calcium fluoride (CaF2) [Fm-3m, no. 225]
functional: r²SCAN-L
volume per atom: 13.4 Å³/atom
measured: volume = 13.50 Å³/atom (100 K, diffraction)

K2USb2Se6 [C2/m, no. 12]
functional: r²SCAN+rVV10
volume per atom: 31.4 Å³/atom

LaO(O2) [C2/m, no. 12]
functional: r²SCAN+rVV10
volume per atom: 13.2 Å³/atom

Fe3Pt intermetallic [I4/mmm, no. 139]
functional: r²SCAN
volume per atom: 13.2 Å³/atom
measured: Fe3Pt (Pm-3m): volume = 14.49 Å³/atom (diffraction)

Ca2MnB10 (calcium manganese boride) [Pbam, no. 55]
functional: r²SCAN
volume per atom: 10.3 Å³/atom

NiPtAgCuAl4 [Pmm2, no. 25]
functional: SevenNet-l3i5 (machine-learned potential)
volume per atom: 14.6 Å³/atom

Tl2TcI4Cl2 [C2/m, no. 12]
functional: r²SCAN+rVV10
volume per atom: 32.9 Å³/atom

Y2CoNiIn4 intermetallic [Amm2, no. 38]
functional: r²SCAN
volume per atom: 20.6 Å³/atom

YScPd2 intermetallic [Fm-3m, no. 225]
functional: SCAN
volume per atom: 19.4 Å³/atom

Cs2GeCl5Br [I4mm], -1.5% uniaxial strain along [001]
functional: PET-OMAD-S (machine-learned potential)
volume per atom: 30.1 Å³/atom

SrCo2Ga2 intermetallic [Fddd, no. 70]
functional: r²SCAN
volume per atom: 18.2 Å³/atom

Hg2Te [P3121]
functional: r²SCAN+rVV10
volume per atom: 30.3 Å³/atom

CrMoSi3C5 [R3m]
functional: PBEsol
volume per atom: 10.9 Å³/atom

RhCu7 intermetallic [P-6m2, no. 187], 7.5 GPa
functional: GFN1-xTB (tight binding)
volume per atom: 14.0 Å³/atom

MgIn2Ge2 (magnesium indium germanide) [P4/mbm, no. 127]
functional: r²SCAN+rVV10
volume per atom: 22.2 Å³/atom

Sc10RuZn3 intermetallic [P63/mmc, no. 194]
functional: r²SCAN
volume per atom: 21.1 Å³/atom

AgGeSb [P213, no. 198]
functional: PBEsol
volume per atom: 22.2 Å³/atom

TiCoC (titanium cobalt carbide) [P-62m, no. 189]
functional: r²SCAN
volume per atom: 9.6 Å³/atom

Ag2Se3Mo3O16 [C2]
functional: r²SCAN
volume per atom: 14.1 Å³/atom

TiGe3O8 [Cmmm]
functional: r²SCAN
volume per atom: 9.6 Å³/atom

double perovskite strontium aluminum niobate, -0.8% uniaxial strain parallel to [110]
functional: r²SCAN+D3(BJ)-ATM
volume per atom: 11.7 Å³/atom

SrHgF6 (strontium mercury fluoride) [R-3m, no. 166]
functional: r²SCAN
volume per atom: 14.1 Å³/atom

ReNi2 intermetallic [Cmcm, no. 63]
functional: PBEsol
volume per atom: 11.7 Å³/atom

C10H16N2O9S3 [P-1, no. 2]
functional: r²SCAN+rVV10
volume per atom: 9.3 Å³/atom